1. LaAuAs [P63/mmc]: vdW-DF density of states within about 0.2 eV of the Fermi level 0.869 states/eV per atom
2. Ti5Mo3 [P4/mmm], -0.75% uniaxial strain along [001]: r²SCAN density of states within about 0.2 eV of the Fermi level 1.499 states/eV per atom, energy relative to the unstrained cell 0.197 meV/atom, uniaxial stress, positive in tension -0.731 GPa
3. Pt6AuSb [Fm-3m]: WC density of states within about 0.2 eV of the Fermi level 0.868 states/eV per atom
4. GaB4N4Sb [Imm2]: HISS density of states within about 0.2 eV of the Fermi level 0.094 states/eV per atom
5. Co3Ag3Sn2 [P-4m2]: HSE06 density of states within about 0.2 eV of the Fermi level 0.211 states/eV per atom, spin polarisation near the Fermi level 3.84 %, largest spin moment on one atom 1.948 μB
6. CaTi2Ir3 [P4/mmm]: r2SCAN+SOC density of states within about 0.2 eV of the Fermi level 0.518 states/eV per atom
7. ScZrRuPt [F-43m]: GGA-PBEsol density of states within about 0.2 eV of the Fermi level 0.738 states/eV per atom, mean Fermi velocity 4.469 10⁵ m/s
8. Zr2S [P63/mmc]: GGA-PBEsol density of states within about 0.2 eV of the Fermi level 0.435 states/eV per atom
9. epsilon-Fe3N: PBEsol+SOC density of states within about 0.2 eV of the Fermi level 0.880 states/eV per atom, largest spin moment on one atom 1.940 μB, largest orbital moment on one atom, in size 0.037 μB [experiment: ordered moment 2 μB (powder, for Fe, SQUID magnetometry)]
10. Ge9C [R3m], -1.6% uniaxial strain along [0001]: LDA density of states within about 0.2 eV of the Fermi level 0.075 states/eV per atom
11. Ti2NiSi [P4/mmm], on the lattice of V2NiSi: r²SCAN density of states within about 0.2 eV of the Fermi level 0.826 states/eV per atom, mean Fermi velocity 3.808 10⁵ m/s, largest spin moment on one atom 0.000 μB
12. Zr3Ir2In3 [P-62m]: vdW-DF-cx density of states within about 0.2 eV of the Fermi level 0.363 states/eV per atom
13. WTaNbRu3 [P4mm]: r²SCAN density of states within about 0.2 eV of the Fermi level 0.775 states/eV per atom, Drude plasma energy (mean over directions) 4.843 eV, Drude plasma energy (in the basal plane) 5.406 eV, Drude plasma energy (along c) 3.453 eV, resistivity times mean free path, ρλ (mean over directions) 9.971 10⁻¹⁶ Ω m², resistivity times mean free path, ρλ (in the basal plane) 8.291 10⁻¹⁶ Ω m²
14. Lu2SnO [P4/nmm]: r²SCAN density of states within about 0.2 eV of the Fermi level 0.123 states/eV per atom
15. NiCu3Ag2 [P-3m1], +2% uniaxial strain along [0001]: r²SCAN density of states within about 0.2 eV of the Fermi level 0.445 states/eV per atom, energy relative to the unstrained cell 2.883 meV/atom, uniaxial stress, positive in tension 3.144 GPa
16. Co2NiGa3 [P4/mmm], -1.5% biaxial strain in the (001) plane: OFR2 density of states within about 0.2 eV of the Fermi level 0.403 states/eV per atom, energy relative to the unstrained cell 0.892 meV/atom, mean in-plane stress, positive in tension -1.084 GPa